According to r2SCAN, La8RuIr2Pt (P2/m) has an E_hull of 27 meV atom⁻¹, an atomization energy per atom of 5.43 eV/atom, a DOS at EF of 0.81 per eV per atom, a γ_bare of 22.9 mJ/(mol K²), a mass per unit volume of 7.36 g/cm3 and a formation enthalpy with spin-orbit coupling of -0.606 eV/atom.

At the r2SCAN level, orthorhombic La3AgAu3 (No. 44) shows an E_hull of 36 meV atom⁻¹, an atomization energy per atom of 4.31 eV/atom, a DOS at EF of 0.70 per eV per atom, a γ_bare of 11.62 mJ/(mol K²), a mass per unit volume of 9.84 g/cm3 and a formation enthalpy with spin-orbit coupling of -0.773 eV/atom.

According to r2SCAN, Sr2RuGa2 (C2/m) has an E_hull of 60 meV atom⁻¹, an atomization energy per atom of 3.45 eV/atom, a DOS at EF of 0.67 per eV per atom, a γ_bare of 7.95 mJ/(mol K²) and a mass per unit volume of 5.35 g/cm3.

At the r2SCAN level, monoclinic Zr4Co2Ga5 (No. 10) shows an E_hull of 109 meV atom⁻¹, an atomization energy per atom of 4.72 eV/atom, a DOS at EF of 0.45 per eV per atom, a γ_bare of 11.6 mJ/(mol K²) and a mass per unit volume of 7.27 g/cm3.

At the r2SCAN level, hexagonal Ni6ZnSn (No. 187) shows an E_hull of 33 meV atom⁻¹, a DOS at EF of 0.68 per eV per atom, a γ_bare of 12.80 mJ/(mol K²), a mass per unit volume of 9.38 g/cm3 and a formation enthalpy with spin-orbit coupling of -0.097 eV/atom.

At the r²SCAN+U level, tetragonal Rb2PuTa2O7 (No. 139) shows an E_hull of 19 meV atom⁻¹, a DOS at EF of 0.34 per eV per atom, a γ_bare of 9.7 mJ/(mol K²), a mass per unit volume of 8.17 g/cm3 and a N(EF) with SOC of 0.35 per eV per atom.

According to r2SCAN, tetragonal V2WCr (No. 123) has an E_hull of 43 meV atom⁻¹, an atomization energy per atom of 5.20 eV/atom, a DOS at EF of 0.91 per eV per atom, a γ_bare of 8.60 mJ/(mol K²), a mass per unit volume of 10.28 g/cm3 and a formation enthalpy with spin-orbit coupling of 0.002 eV/atom.

According to r2SCAN, hexagonal HoPdSn (No. 189) (remark: 4f levels left out) has an E_hull of 0.0 meV atom⁻¹, a DOS at EF of 0.32 per eV per atom, a γ_bare of 2.28 mJ/(mol K²), a mass per unit volume of 10.11 g/cm3 and a formation enthalpy with spin-orbit coupling of -0.988 eV/atom.

At the r2SCAN level, monoclinic Sc4Hf2Sn3C3 (No. 15) shows an E_hull of 30 meV atom⁻¹, an atomization energy per atom of 5.95 eV/atom, a DOS at EF of 0.30 per eV per atom, a γ_bare of 8.4 mJ/(mol K²), a mass per unit volume of 7.19 g/cm3 and a formation enthalpy with spin-orbit coupling of -0.830 eV/atom.

According to r²SCAN+U, triclinic YAg2CuF8 (No. 2) has an E_hull of 61 meV atom⁻¹, a DOS at EF of 0.32 per eV per atom, a γ_bare of 9.1 mJ/(mol K²) and a mass per unit volume of 5.32 g/cm3.

At the r2SCAN level, tetragonal InSn (No. 123) shows an E_hull of 121 meV atom⁻¹, an atomization energy per atom of 2.71 eV/atom, a DOS at EF of 0.50 per eV per atom, a γ_bare of 2.36 mJ/(mol K²), a mass per unit volume of 7.17 g/cm3 and a formation enthalpy with spin-orbit coupling of 0.124 eV/atom.

At the r2SCAN level, monoclinic La2Y3Pt4 (No. 14) shows an E_hull of 0.0 meV atom⁻¹, an atomization energy per atom of 5.99 eV/atom, a DOS at EF of 0.77 per eV per atom, a γ_bare of 16.20 mJ/(mol K²), a mass per unit volume of 9.95 g/cm3 and a formation enthalpy with spin-orbit coupling of -1.193 eV/atom.

At the r2SCAN level, monoclinic Tl3Mn2CrS6 (No. 12) shows an E_hull of 22 meV atom⁻¹, an atomization energy per atom of 3.59 eV/atom, a DOS at EF of 0.34 per eV per atom, a γ_bare of 9.7 mJ/(mol K²), a mass per unit volume of 6.39 g/cm3 and a formation enthalpy with spin-orbit coupling of -0.727 eV/atom.

At the r2SCAN level, tetragonal La8Ge5Se (No. 82) shows an E_hull of 27 meV atom⁻¹, an atomization energy per atom of 4.93 eV/atom, a DOS at EF of 0.72 per eV per atom, a γ_bare of 23.7 mJ/(mol K²) and a mass per unit volume of 6.31 g/cm3.

According to r2SCAN, tetragonal Y2ZnGe2 (No. 127) has an E_hull of 66 meV atom⁻¹, an atomization energy per atom of 4.28 eV/atom, a DOS at EF of 0.31 per eV per atom, a γ_bare of 3.65 mJ/(mol K²) and a mass per unit volume of 6.09 g/cm3.

At the r2SCAN level, tetragonal YNbAsO (No. 129) shows an E_hull of 93 meV atom⁻¹, an atomization energy per atom of 6.18 eV/atom, a DOS at EF of 0.40 per eV per atom, a γ_bare of 3.80 mJ/(mol K²) and a mass per unit volume of 6.41 g/cm3.

According to r²SCAN+rVV10, La2CuSnSe5 (Cmc21) has an E_hull of 60 meV atom⁻¹, an atomization energy per atom of 4.73 eV/atom, a DOS at EF of 0.31 per eV per atom, a γ_bare of 6.66 mJ/(mol K²), a mass per unit volume of 6.42 g/cm3 and a formation enthalpy with spin-orbit coupling of -1.443 eV/atom.

According to r2SCAN, HfTiSbP (P-6m2) has an E_hull of 5 meV atom⁻¹, an atomization energy per atom of 5.30 eV/atom, a DOS at EF of 0.29 per eV per atom, a γ_bare of 2.68 mJ/(mol K²), a mass per unit volume of 8.16 g/cm3 and a formation enthalpy with spin-orbit coupling of -1.055 eV/atom.

At the r2SCAN level, tetragonal Y3ScMg12 (No. 123) shows an E_hull of 25 meV atom⁻¹, an atomization energy per atom of 2.37 eV/atom, a DOS at EF of 0.82 per eV per atom, a γ_bare of 30.9 mJ/(mol K²) and a mass per unit volume of 2.53 g/cm3.

At the r2SCAN level, orthorhombic Ni2InGa5 (No. 71) shows an E_hull of 112 meV atom⁻¹, an atomization energy per atom of 3.41 eV/atom, a DOS at EF of 0.32 per eV per atom, a γ_bare of 6.00 mJ/(mol K²) and a mass per unit volume of 7.67 g/cm3.

According to r2SCAN, orthorhombic LaPtGe (No. 44) has an E_hull of 24 meV atom⁻¹, an atomization energy per atom of 5.68 eV/atom, a DOS at EF of 0.37 per eV per atom, a γ_bare of 2.61 mJ/(mol K²), a mass per unit volume of 10.34 g/cm3 and a formation enthalpy with spin-orbit coupling of -1.167 eV/atom. In experiments on LaPtGe (I41md), the Sommerfeld coefficient is 7.11 mJ/(mol K²) (from 3.2 to 7.7 K, by heat capacity, on a polycrystal).

According to r2SCAN, tetragonal MnZn5 (No. 123) has an E_hull of 46 meV atom⁻¹, an atomization energy per atom of 1.79 eV/atom, a DOS at EF of 0.39 per eV per atom, a γ_bare of 5.46 mJ/(mol K²) and a mass per unit volume of 7.53 g/cm3.

At the r2SCAN level, orthorhombic Y6InSi2 (No. 71) shows an E_hull of 9 meV atom⁻¹, an atomization energy per atom of 4.67 eV/atom, a DOS at EF of 0.61 per eV per atom, a γ_bare of 12.96 mJ/(mol K²) and a mass per unit volume of 4.88 g/cm3.

At the r2SCAN level, tetragonal Ti11Sb5 (No. 97) shows an E_hull of 20 meV atom⁻¹, an atomization energy per atom of 4.52 eV/atom, a DOS at EF of 0.90 per eV per atom, a γ_bare of 33.9 mJ/(mol K²), a mass per unit volume of 6.40 g/cm3 and a formation enthalpy with spin-orbit coupling of -0.503 eV/atom.